Simulation summary

According to DSH+SOC, the Se_S defect in RuPS (space group P2₁/c) (1/12 substitution) has a calculated largest eigenvalue gap in the neighborhood of the Fermi level of 1.145 eV and a calculated occupied-unoccupied gap of 1.145 eV. According to HSE06, Zn substituting for Al in AgCuAl2Te4 (space group I-42m) (1 in 8) has a calculated largest eigenvalue gap in the neighborhood of the Fermi level of 1.419 eV and a calculated occupied-unoccupied gap of 0.000 eV. At the TASK level, BiTaO₄ (space group P1̄) shows a calculated largest eigenvalue gap in the neighborhood of the Fermi level of 4.009 eV and a calculated occupied-unoccupied gap of 4.009 eV. In the lab, it shows a band gap of 2.77 eV (powder, UV-visible diffuse reflectance). According to HSE06, Mg₆La₃Zn₃AsP₈ (space group P6̄2m) (pair in the middle configuration) has a calculated largest eigenvalue gap in the neighborhood of the Fermi level of 1.140 eV, a calculated occupied-unoccupied gap of 1.140 eV and a pair interaction energy (negative = attractive) of -0.001 eV. According to OFR2, Te substituting for S in CuCNS (space group P63mc) (1 in 8) has a calculated largest eigenvalue gap in the neighborhood of the Fermi level of 1.883 eV and a calculated occupied-unoccupied gap of 1.883 eV. Experiment gives undoped CuCNS (P63mc) a band gap of 3.6 eV. According to HSE06, S substituting for O (site 1 of 3) in titanite-type CaGe2O5 (space group C2/c) (1 in 20) has a calculated largest eigenvalue gap in the neighborhood of the Fermi level of 3.032 eV and a calculated occupied-unoccupied gap of 3.032 eV. At the BEEF-vdW level, the V_Ga⁰ defect (site 4 of 8) in Ga₄PAs₃ (space group P3m1) (simulation box of 48 atoms) shows a calculated largest eigenvalue gap in the neighborhood of the Fermi level of 0.489 eV and a calculated occupied-unoccupied gap of 0.000 eV. When Ga4PAs3 (alloy, F-43m) is measured, the band gap is 1.72 eV (film, photoluminescence). According to EV93, monoclinic ZrMo₂O₈ (space group C2/c) has a calculated largest eigenvalue gap in the neighborhood of the Fermi level of 3.065 eV and a calculated occupied-unoccupied gap of 3.065 eV. At the HSE06 level, cubic Mg₂Ge shows a calculated largest eigenvalue gap in the neighborhood of the Fermi level of 0.521 eV and a calculated occupied-unoccupied gap of 0.521 eV. In the lab, it shows a band gap of 0.57 eV. According to HSE06, In₃AsSSe₂ (space group Pmn2₁) has a calculated largest eigenvalue gap in the neighborhood of the Fermi level of 1.059 eV and a calculated occupied-unoccupied gap of 1.059 eV. At the HSE06 level, CdCrF6 (space group R-3) (remark: doubtful) shows a calculated largest eigenvalue gap in the neighborhood of the Fermi level of 3.146 eV. According to B3PW91, Cu2HgSiS4 (space group Pmn21) has a calculated largest eigenvalue gap in the neighborhood of the Fermi level of 2.006 eV and a calculated occupied-unoccupied gap of 2.006 eV.